Calculated properties

Ca$_2$Pd$_3$PtAs$_3$ (calcium palladium platinum arsenide) in Imm2 / PBEsol, fully quasi-harmonic / average linear CTE at 300 K from full quasi-harmonic PBEsol calculations 9.1 ppm/°C
xenotime-type lutetium phosphate / PBEsol, fully quasi-harmonic / average linear CTE at 300 K from full quasi-harmonic PBEsol calculations 4.4 ppm/°C; vs experiment: linear thermal expansion coefficient 6.44 10⁻⁶/K (zircon, 298 to 1273 K, average over axes, high-temperature XRD)
zirconium tin carbide MAX phase in P6$_3$/mmc / PBEsol, fully quasi-harmonic / average linear CTE at 300 K from full quasi-harmonic PBEsol calculations 7.6 ppm/°C; vs experiment: linear thermal expansion coefficient 8.3 10⁻⁶/K (211 MAX phase, polycrystal, dilatometry)
BeSi$_2$As$_2$ in I$\bar{4}$m2 / PBEsol, fully quasi-harmonic / average linear CTE at 300 K from full quasi-harmonic PBEsol calculations 4.0 ppm/°C
Dy2NiAs2 in R-3m / GGA-PBEsol / average linear CTE at 300 K from full quasi-harmonic PBEsol calculations 10.1 ppm/°C / PBEsol thermal expansion mode cancellation ratio −α$_{neg}$/α$_{pos}$ at 300 K 6 % / magnitude of the average linear CTE at 300 K from PBEsol 9.6 ppm/°C
HfCu$_2$Si$_2$ (hafnium copper silicide) in I4/mmm / GGA-PBEsol / average linear CTE at 300 K from full quasi-harmonic PBEsol calculations 11.7 ppm/°C / PBEsol thermal expansion mode cancellation ratio −α$_{neg}$/α$_{pos}$ at 300 K 0.0 %
CeCoGe$_2$ (cerium cobalt germanide) in Cmcm / PBEsol, fully quasi-harmonic / average linear CTE at 300 K from full quasi-harmonic PBEsol calculations 11.5 ppm/°C
NiSi$_2$P$_3$ in Cmc2$_1$ / GGA-PBEsol / average linear CTE at 300 K from full quasi-harmonic PBEsol calculations 3.4 ppm/°C / PBEsol thermal expansion mode cancellation ratio −α$_{neg}$/α$_{pos}$ at 300 K 36 %
Ni$_3$Ga$_4$Si$_3$ (nickel gallium silicide) in Im$\bar{3}$m / GGA-PBEsol / average linear CTE at 300 K from full quasi-harmonic PBEsol calculations 15.0 ppm/°C / PBEsol thermal expansion mode cancellation ratio −α$_{neg}$/α$_{pos}$ at 300 K 0.0 %
Ni$_4$BeB$_4$ (nickel beryllium boride) in C2/m / GGA-PBEsol / average linear CTE at 300 K from full quasi-harmonic PBEsol calculations 9.7 ppm/°C / PBEsol share of the thermal expansion from γ > 0 modes offset by γ < 0 modes at 300 K 0.0 %
magnesium sulfide in F$\bar{4}$3m / GGA-PBEsol / average linear CTE at 300 K from full quasi-harmonic PBEsol calculations 5.1 ppm/°C / PBEsol thermal expansion mode cancellation ratio −α$_{neg}$/α$_{pos}$ at 300 K 42 %; vs experiment: MgS (cubic, Fm-3m): linear thermal expansion coefficient 14.6 10⁻⁶/K
CaPtSi$_3$ (calcium platinum silicide) in I4mm / GGA-PBEsol / average linear CTE at 300 K from full quasi-harmonic PBEsol calculations 11.2 ppm/°C / PBEsol thermal expansion mode cancellation ratio −α$_{neg}$/α$_{pos}$ at 300 K 0.0 %
MgHfN$_2$ (magnesium hafnium nitride) in I4$_1$/amd / PBEsol, fully quasi-harmonic / average linear CTE at 300 K from full quasi-harmonic PBEsol calculations 9.5 ppm/°C
SrPdH3 in Pm-3m / PBEsol, fully quasi-harmonic / average linear CTE at 300 K from full quasi-harmonic PBEsol calculations 15.9 ppm/°C
DyInPb$_2$ intermetallic in P4/mmm / GGA-PBEsol / average linear CTE at 300 K from full quasi-harmonic PBEsol calculations 20.8 ppm/°C / PBEsol thermal expansion mode cancellation ratio −α$_{neg}$/α$_{pos}$ at 300 K 0.0 % / mean linear CTE mismatch vs 21 × 10⁻⁶/K at 300 K (PBEsol) 2.6 ppm/°C
Ag$_6$ZnGa intermetallic in Fm$\bar{3}$m / PBEsol, fully quasi-harmonic / average linear CTE at 300 K from full quasi-harmonic PBEsol calculations 24.5 ppm/°C
SmRhSi$_3$ (samarium rhodium silicide) in I4mm / GGA-PBEsol / average linear CTE at 300 K from full quasi-harmonic PBEsol calculations 9.4 ppm/°C
DyCoIn$_5$ intermetallic in P4/mmm / GGA-PBEsol / average linear CTE at 300 K from full quasi-harmonic PBEsol calculations 16.1 ppm/°C / PBEsol thermal expansion mode cancellation ratio −α$_{neg}$/α$_{pos}$ at 300 K 0.0 % / mean linear CTE mismatch vs 21 × 10⁻⁶/K at 300 K (PBEsol) 6.2 ppm/°C
CuLa$_2$CsTeS$_3$ in Cmcm / GGA-PBEsol / average linear CTE at 300 K from full quasi-harmonic PBEsol calculations 20.4 ppm/°C / PBEsol share of the thermal expansion from γ > 0 modes offset by γ < 0 modes at 300 K 0.0 %
YAl$_2$Si$_2$ (yttrium aluminum silicide) in P$\bar{3}$m1 / GGA-PBEsol / average linear CTE at 300 K from full quasi-harmonic PBEsol calculations 10.5 ppm/°C / PBEsol thermal expansion mode cancellation ratio −α$_{neg}$/α$_{pos}$ at 300 K 0.0 % / magnitude of the average linear CTE at 300 K from PBEsol 10.1 ppm/°C
Li$_6$Mg$_4$O$_7$ (lithium magnesium oxide) in R$\bar{3}$m / PBEsol, fully quasi-harmonic / average linear CTE at 300 K from full quasi-harmonic PBEsol calculations 17.3 ppm/°C
MgTl intermetallic in R$\bar{3}$m / PBEsol, fully quasi-harmonic / average linear CTE at 300 K from full quasi-harmonic PBEsol calculations 36.3 ppm/°C
PrOsC$_2$ (praseodymium osmium carbide) in Amm2 / PBEsol, fully quasi-harmonic / average linear CTE at 300 K from full quasi-harmonic PBEsol calculations 6.4 ppm/°C
HoPd5Ge in P4/mmm / GGA-PBEsol / average linear CTE at 300 K from full quasi-harmonic PBEsol calculations 12.6 ppm/°C / PBEsol share of the thermal expansion from γ > 0 modes offset by γ < 0 modes at 300 K 0.0 %
Ho$_2$AlGe$_2$ (holmium aluminum germanide) in P4/mbm / GGA-PBEsol / average linear CTE at 300 K from full quasi-harmonic PBEsol calculations 15.7 ppm/°C / PBEsol thermal expansion mode cancellation ratio −α$_{neg}$/α$_{pos}$ at 300 K 0.0 %
Mo4Ni3Al5B4 in Pmmm / GGA-PBEsol / average linear CTE at 300 K from full quasi-harmonic PBEsol calculations 9.3 ppm/°C / PBEsol share of the thermal expansion from γ > 0 modes offset by γ < 0 modes at 300 K 0.0 %
rhombohedral CeCo₁₂B₆ in No. 166 / GGA-PBEsol / average linear CTE at 300 K from full quasi-harmonic PBEsol calculations 7.1 ppm/°C / PBEsol share of the thermal expansion from γ > 0 modes offset by γ < 0 modes at 300 K 0.0 %
TbMg$_3$ intermetallic in Fm$\bar{3}$m / GGA-PBEsol / average linear CTE at 300 K from full quasi-harmonic PBEsol calculations 19.8 ppm/°C / PBEsol thermal expansion mode cancellation ratio −α$_{neg}$/α$_{pos}$ at 300 K 0.0 % / adiabatic dT/dP at T = 300 K (DFT-PBEsol) 9.9 K/GPa
Sc$_2$Ni$_2$Sn intermetallic in P4/mbm / GGA-PBEsol / average linear CTE at 300 K from full quasi-harmonic PBEsol calculations 13.8 ppm/°C / PBEsol thermal expansion mode cancellation ratio −α$_{neg}$/α$_{pos}$ at 300 K 0.0 %
ErMg$_2$ intermetallic in P6$_3$/mmc / GGA-PBEsol / average linear CTE at 300 K from full quasi-harmonic PBEsol calculations 17.7 ppm/°C / PBEsol thermal expansion mode cancellation ratio −α$_{neg}$/α$_{pos}$ at 300 K 0.0 % / adiabatic dT/dP at T = 300 K (DFT-PBEsol) 9.1 K/GPa
sodium zinc antimonide in P4/nmm / PBEsol, fully quasi-harmonic / average linear CTE at 300 K from full quasi-harmonic PBEsol calculations 30.5 ppm/°C; vs experiment: linear thermal expansion coefficient 31.9 10⁻⁶/K (tetragonal PbClF (Cu2Sb) type, 298 to 868 K, high-temperature synchrotron powder XRD)
AlB2-type LuB2 in P6/mmm / GGA-PBEsol / average linear CTE at 300 K from full quasi-harmonic PBEsol calculations 6.3 ppm/°C / PBEsol thermal expansion mode cancellation ratio −α$_{neg}$/α$_{pos}$ at 300 K 0.0 %